DFT results

Mg3(SO4)2(SeO4) (space group I4_1/amd, tetragonal); a hybrid's calculation of manganese's light (HSE06 ΔSCF on r2SCAN+U's structure, scaled to measurement); energy of Mn²⁺'s emission: 2.6 eV
Zn5SbO7F (space group Pmn2_1, orthorhombic); a hybrid's calculation of manganese's light (HSE06 ΔSCF on r2SCAN+U's structure, scaled to measurement); energy of Mn²⁺'s emission: 2.43 eV
KCa7GaSn6Te7O42 (space group P3, trigonal); a hybrid's calculation of manganese's light (HSE06 ΔSCF on r2SCAN+U's structure, scaled to measurement); energy of Mn²⁺'s emission: 1.84 eV
BaCaAlO3Cl (space group P4/nmm, tetragonal), ion: Mn2+, site: Ca; a hybrid's calculation of manganese's light (HSE06 ΔSCF on r2SCAN+U's structure, scaled to measurement); energy of Mn²⁺'s emission: 1.546 eV